When CuW5 (space group No. 123) (with the lattice vectors of Nb5Cu) is calculated with r²SCAN, the phonon contribution to the basal-plane electrical resistivity at 300 K is 45.87 uOhm cm, the phonon contribution to the c-axis resistivity at 300 K is 38.72 uOhm cm, the EPC constant λ is 0.536 and the average distance an electron travels between collisions at 300 K is 4.762 nm.
When HfN2Sc3Sn2 (space group No. 156) is calculated with r²SCAN, the phonon contribution to the basal-plane electrical resistivity at 300 K is 14.69 uOhm cm, the phonon contribution to the c-axis resistivity at 300 K is 86.80 uOhm cm, the EPC constant λ is 0.305 and the average distance an electron travels between collisions at 300 K is 8.862 nm.
We ran r²SCAN on BIr (space group No. 129) and found that its phonon contribution to the basal-plane electrical resistivity at 300 K is 11.92 uOhm cm, its phonon contribution to the c-axis resistivity at 300 K is 35.49 uOhm cm, its EPC constant λ is 0.364 and its average distance an electron travels between collisions at 300 K is 8.204 nm.
We ran r²SCAN on InMgN2V4 (space group No. 187) and found that its phonon contribution to the basal-plane electrical resistivity at 300 K is 36.92 uOhm cm, its phonon contribution to the c-axis resistivity at 300 K is 63.89 uOhm cm, its EPC constant λ is 0.516 and its average distance an electron travels between collisions at 300 K is 2.895 nm.
We ran GGA-PBEsol on Cu2Ge4MoV (space group No. 99) (remark: doubtful) and found that its phonon contribution to the basal-plane electrical resistivity at 300 K is 113.6 uOhm cm.
We ran r²SCAN on Al2ScSn (space group No. 123) (with the lattice vectors of Mg2ScSn) and found that its phonon contribution to the basal-plane electrical resistivity at 300 K is 25.17 uOhm cm, its phonon contribution to the c-axis resistivity at 300 K is 21.00 uOhm cm, its EPC constant λ is 0.837 and its average distance an electron travels between collisions at 300 K is 4.974 nm.
We ran GGA-PBEsol on LaNi2P2 (space group No. 139) (-1% equibiaxial strain in (001)) and found that its phonon contribution to the basal-plane electrical resistivity at 300 K is 26.90 uOhm cm, its phonon contribution to the c-axis resistivity at 300 K is 17.93 uOhm cm, its EPC constant λ is 0.305 and its average distance an electron travels between collisions at 300 K is 7.699 nm. When unstrained LaNi2P2 (I4/mmm) is measured, the resistivity is 152 μΩ cm (polycrystal, 300 K, four-probe ac).
When PtPd3 (space group P-6m2) is calculated with GGA-PBEsol, the phonon contribution to the basal-plane electrical resistivity at 300 K is 15.71 uOhm cm, the phonon contribution to the c-axis resistivity at 300 K is 26.22 uOhm cm, the EPC constant λ is 0.603 and the average distance an electron travels between collisions at 300 K is 3.569 nm.